formula & symmetry & theory & enthalpy of formation [eV atom⁻¹] & expt. \\
\hline
Ba3 Nb6 O26 Si4 & P31m & PBE0 & -2.99 & - \\
Ac1 F1 Te1 & P-6m2 & r2SCAN+rVV10 & -3.17 & - \\
KIn2NbS4 & I-42m & r2SCAN & -0.93 & - \\
I3 Sb1 & Pnma & r2SCAN+rVV10 & -0.32 & I3 Sb1 (R-3): formation enthalpy -100 kJ/mol (at 298 K) \\